DFT results

compound & symmetry & system & theory & remark & result & measured \\
\hline
Ti$_3$O$_4$F$_2$ & P4/mmm & - & r2SCAN+rVV10 & - & total magnetic moment per atom 0.00 Bohr magnetons per atom & - \\
Lu$_2$BiO$_2$ & P-3m1 & - & HSE06 & - & mass per unit volume 10.66 g/cm^3; formation energy with respect to competing phases 104 meV per atom & - \\
KI & P63/mmc & - & PBE & - & mass per unit volume 2.41 g/cm^3; E$_{coh}$ per atom 2.55 eV atom⁻¹ & KI (Fm-3m): cohesive energy 527 kJ/mol, or 2.73 eV per atom (heats of formation); KI (cubic, Fm-3m): density 3.13 g/cm³ (specific gravity) \\
Ni$_4$O$_5$ & C2/m & - & r2SCAN+U & the magnetic order is undecided & total magnetic moment per atom 0.00 Bohr magnetons per atom & - \\
rock-salt niobium(IV) carbide & Fm-3m & +0.8% biaxial strain in the (111) plane & PBEsol & - & DOS near E$_F$ (about ±0.2 eV) 0.363 states/eV per atom; Fermi velocity averaged over the Fermi surface 8.109 10⁵ m/s; direction-averaged Drude plasma frequency 7.513 eV; unscreened plasma energy in the basal plane 7.476 eV; Drude plasma energy ħω_p along the c axis 7.586 eV; ρ × λ (directional average) 7.147 10⁻¹⁶ Ω m² & - \\
WAl2 & Cmmm & on the lattice of TiAl2 & EAM (force field) & - & G$_{Hill}$ 23.68 GPa; Young's modulus E in the Hill approximation 64.24 GPa & - \\
RhBi$_2$ & I4/mcm & - & PBE & - & atomic volume 23.8 Å³ per atom & RhBi2 (P21/c): volume 24.14 Å³/atom (diffraction) \\
wurtzite GaN & P63mc & -1.6% biaxial strain in the (11-20) plane & GFN1-xTB (tight binding) & - & atomic volume 12.7 Å³ per atom & unstrained GaN (P63mc): volume 11.52 Å³/atom (diffraction) \\
NaNbN$_2$ & Cm & - & r2SCAN+rVV10 & - & mass per unit volume 5.00 g/cm^3; E$_{coh}$ per atom 5.41 eV atom⁻¹ & - \\
RbRuBrF$_5$ & Amm2 & - & r2SCAN+rVV10 & - & mass per unit volume 3.81 g/cm^3; formation energy with respect to competing phases 47 meV per atom; E$_{coh}$ per atom 3.78 eV atom⁻¹ & - \\
breithauptite (NiSb) & P63/mmc & +1.5% uniaxial strain along [0001] & PBEsol & without LO-TO splitting & highest optical phonon frequency at Γ 250 cm⁻¹ & - \\
face-centered cubic Pm & - & - & optB88-vdW & - & compression modulus 43 GPa & Pm (P63/mmc): bulk modulus 38 GPa (298 K) \\